Calculated properties

1. orthorhombic Hf3AlN (001)/rock-salt KH (100) junction: r2SCAN+rVV10 shortest interatomic distance across the interface 2.07 angstrom, dipole potential step across the interface 3.42 eV
2. RaCu(AsO4)F in P212121: r2SCAN+U formation energy -2.13 eV per atom
3. WMoRhAg in Pmmm: DFT-PBEsol near-Fermi-level density of states (DOS, window half-width ≈ 0.2 eV) 0.925 states/eV per atom, average vF 3.497 10⁵ m/s, shear modulus (VRH average) 103.6 GPa, Young's modulus (Voigt–Reuss–Hill average) 274.4 GPa, Drude plasma energy ħω_p averaged over directions 5.639 eV, directionally averaged resistivity–mean free path product 7.373 10⁻¹⁶ Ω m²
4. tetragonal Cu1 Sc3 Zn2 in P4/mmm: DFT (r2SCAN) Vzz(Cu) -0.06 ×10²¹ V/m², EFG asymmetry parameter η at the Cu site 0.00, Cu quadrupolar coupling magnitude 0.344 MHz, highest-frequency Cu NQR line 0.172 MHz, Vzz(Zn) -0.12 ×10²¹ V/m², EFG asymmetry parameter η at the Zn site 0.00
5. Ba2Ca3Ag2 in C2/m: PET-MAD-S 1.6 (machine-learned potential) (remark: doubtful: it relaxed to a cell whose proportions differ from the given one's by over 8%; without LO-TO splitting) highest-frequency Γ mode without LO–TO splitting 164 cm⁻¹
6. MnNi2Cu in I4/mmm: r2SCAN + spin-orbit coupling local orbital moment on Ni for spin quantisation along the c axis 0.024 Bohr magnetons, local orbital moment on Cu for spin quantisation along the c axis 0.002 Bohr magnetons, μ_orb of Cu (spins ∥ a) 0.003 Bohr magnetons
7. orthorhombic Al1 Au2 Zn3 in Cmcm: DFT (r2SCAN) reflectance at 450 nm 56 %, reflectance at 550 nm 54 %, reflectance at 633 nm 53 %, reflectance at 650 nm 54 %
8. ScZrBi in I4/mmm: optPBE-vdW near-Fermi-level density of states (DOS, window half-width ≈ 0.2 eV) 1.129 states/eV per atom
9. rhombohedral Ni4 Sc3 in R-3: DFT (r2SCAN) G 30.6 GPa, E 84.4 GPa, Poisson ratio 0.38, ρ 5.89 g cm⁻³, incompressibility K 117 GPa, universal anisotropy 0.35
10. WMo3S7Se in Cm, neutral S vacancy (site 6 of 7), 24-atom cell, from the pure elements: r2SCAN+D3(BJ) ΔEf 3.57 eV
11. rhombohedral Ir1 O6 Sr3 in R-3: DFT (r2SCAN) me* 6.10 m_0
12. In5Te6 in C2/m: r2SCAN+rVV10 (remark: metallic, and in good metals electrons carry most of the heat) Pugh's ductility index (B/G) 1.90, speed of sound (longitudinal) 3.34 km s⁻¹, transverse sound velocity 1.86 km s⁻¹, vm 2.07 km s⁻¹, Debye characteristic temperature 198 K, glass limit of κ_lat 0.40 W/(m·K)
13. cubic Ba1 Ca1 Fe1 O6 Sr1 in F-43m: r2SCAN+U ε″ (interband, 0.5 eV) 4.2, ε″ (interband, 0.75 eV) 3.4, ε″ (interband, 1 eV) 1.1, ε″ (interband, 1.25 eV) 0.75, ε″ (interband, 1.5 eV) 0.21, ε″ (interband, 2 eV) 0.04
14. hexagonal As1 Au2 Ba2 Sn1 in P-6m2: DFT (r2SCAN) plasma frequency 3.11 eV, vF,rms 5.28 ×10⁵ m/s, ρλ 34.1 ×10⁻¹⁶ Ω m², ħω_p,min 0.47 eV, maximum Drude plasma frequency 3.79 eV, product of resistivity and electron mean free path along the most favourable axis 23.2 ×10⁻¹⁶ Ω m²
15. tetragonal Al7 Co1 Cu2 in P4/mnc: DFT (r2SCAN) Co 3d projected DOS at the Fermi level (states/eV per Co atom) 0.38, Cu 3d projected DOS at the Fermi level (states/eV per Cu atom) 0.071, Al 3p projected DOS at the Fermi level (states/eV per Al atom) 0.20
16. orthorhombic In1 N1 Sr4 in Cmcm: r2SCAN+rVV10 average QTAIM atomic volume of Sr 25.2 Å^3, average QTAIM atomic volume of In 73.5 Å^3, average QTAIM atomic volume of N 21.9 Å^3
17. HfHSeI in R3m: r2SCAN+rVV10 electron effective mass mn* (density of states) 4.3 m_0, conduction band effective density of states Nc at room temperature 2.3e+20 cm⁻³, spacing of the two lowest CBs 0.53 eV, effective mass of a hole (m*h) 0.88 m_0, effective hole mass for density of states calculations 2.7 m_0, valence-band effective DOS at room temperature 1.1e+20 cm⁻³
18. Hf4Bi3Te in Pmmn: r2SCAN+rVV10 formation energy -0.42 eV per atom
19. delafossite CuRhO2, electron transport: r2SCAN + spin-orbit coupling (remark: The undoped crystal's own electrons and holes change the coefficient by 10 μV/K or more up to 10¹⁹ per cm³ at 900 K, and the second set's often at heavier doping and lower temperature too. Those values hang on the gap, and on giving electrons and holes the same relaxation time. r2SCAN usually makes a gap too narrow. HSE06 gives these bands a gap of 2.26 eV) Seebeck coefficient S at room temperature and doping concentration 1e+18 cm⁻³ -586 μV K⁻¹, Seebeck coefficient S at room temperature and doping concentration 1e+19 cm⁻³ -389 μV K⁻¹, Seebeck coefficient S at room temperature and doping concentration 1e+20 cm⁻³ -200 μV K⁻¹, Seebeck coefficient S at room temperature and doping concentration 1e+21 cm⁻³ -62 μV K⁻¹
20. orthorhombic Au1 Li1 O8 Yb4 in Cmmm: DFT (r2SCAN) average QTAIM atomic volume of Li 3.0 Å^3, average QTAIM atomic volume of Yb 12.2 Å^3, average QTAIM atomic volume of Au 16.2 Å^3, average QTAIM atomic volume of O 12.6 Å^3
21. trigonal Ir1 Sc1 Ti1 in P31m, neutral missing Ir atom (9-fold site), 27-site supercell: PBEsol+DMFT maximum PM-phase persistent d-shell moment 0.238 Bohr magnetons, instantaneous d-shell moment (maximum over sites) 1.651 Bohr magnetons
22. dioptase (CuSiO3·H2O): LAK calculated energy gap 1.91 eV [experiment: band gap 3.8 eV (rhombohedral dioptase, hexahydrate, powder, 300 K, UV-VIS reflectance)]
23. AlN glass, Ag interstitial, averaged over sites: hybrid DFT (HSE06) (remark: this method failed its lab check in oxides; a learned potential made the glass; only 3 of 6 sites gave a value) effective Hubbard correlation energy U of the defect in the 0 charge state -0.12 eV
24. FeNi14Ir in Amm2: DFT (r2SCAN) average QTAIM atomic volume of Fe 9.7 Å^3, average QTAIM atomic volume of Ni 10.7 Å^3, average QTAIM atomic volume of Ir 15.9 Å^3